At the HSE06 hybrid DFT level, C12H8Br2N4Ni in Pnnm shows a computed band-gap energy of 2.69 eV.

At the DD-r2SCANH with spin-orbit coupling level, Ca₂Hf₇O₁₆ in No. 148 shows a computed band-gap energy of 6.96 eV.

At the HSE06 hybrid DFT level, BeZnTe₂ in No. 156 (biaxially strained by -1.5% in the (0001) plane) shows a computed band-gap energy of 2.43 eV.

According to r2SCAN meta-GGA, AgTa₃O₈ in No. 72 has a computed band-gap energy of 2.50 eV.

At the HSE06 hybrid DFT level, RbSbF₄ in No. 5 (fixed CsSbF₄ cell) shows a computed band-gap energy of 5.79 eV.

At the DFT-LDA level, SnCGeSi₅ in No. 25 (applied [001]–[010] shear of +2.25%) shows a computed band-gap energy of 0.00 eV.

According to HSE06 hybrid DFT, Ta₄W₄TiRu in No. 2 has a computed band-gap energy of 0.00 eV.

At the r2SCAN meta-GGA level, BaBi₃Fe₃TiO₁₂ in No. 1 shows a computed band-gap energy of 1.84 eV.

According to WC, La₂Sn₂O₇ in No. 227 (-1% uniaxial deformation along [001]) has a computed band-gap energy of 2.74 eV. In the lab, unstrained La2Sn2O7 (pyrochlore, Fd-3m) shows a band gap of 4.3 eV.

According to rev-vdW-DF2, ZrTaS₂Te₂ in No. 156 (-2.4% uniaxial deformation along [1-100]) has a computed band-gap energy of 0.00 eV.

At the SCAN+rVV10 level, K₂RbBiF₆ in No. 146 (biaxially strained by +1% in the (11-20) plane) shows a computed band-gap energy of 5.20 eV.

According to B3PW91, B₂AsN in No. 115 (under an applied pressure of 8 GPa) has a computed band-gap energy of 1.17 eV.

According to DFT (PBEsol), In₅GaAs₂Bi₄ in No. 5 (fixed In₅GaAs₂Sb₄ cell) has a computed band-gap energy of 0.00 eV.

According to HSE06 hybrid DFT, CrSn₂O₄(PO₄)₂ in No. 14 has a computed band-gap energy of 3.62 eV.

According to PBE0-1/3, KNa₂CaH₅ in No. 71 has a computed band-gap energy of 5.19 eV.

At the DD-RSH-CAM level, Ga₅P₄As in No. 82 shows a computed band-gap energy of 2.20 eV. When Ga5P4As (alloy, F-43m) is measured, the band gap is 2.2 eV (300 K).

At the HSE06 hybrid DFT level, LiAgGaF₅ in No. 15 shows a computed band-gap energy of 4.64 eV.

At the r2SCAN-L level, SrGa4O7 in C2/c (-0.8% uniaxial strain along [001]) shows a computed band-gap energy of 2.75 eV.

At the HSE06 hybrid DFT level, CuMoO4 in Cmcm shows a computed band-gap energy of 3.67 eV.

At the r2SCAN meta-GGA level, Co₂B₃ in No. 194 (fixed Ru₂B₃ cell) shows a computed band-gap energy of 0.00 eV.

At the HSE06 hybrid DFT level, Ra₃ZnGe₂O₈ in No. 164 shows a computed band-gap energy of 4.65 eV.

At the HSE06 hybrid DFT level, ScTaRh₂Sb₂ in No. 31 shows a computed band-gap energy of 1.20 eV.

At the PBEsol+DMFT level, TiAl5 in Cm shows a computed band-gap energy of 0.00 eV.

According to DFT (PBEsol), TaVC in No. 8 has a computed band-gap energy of 0.00 eV.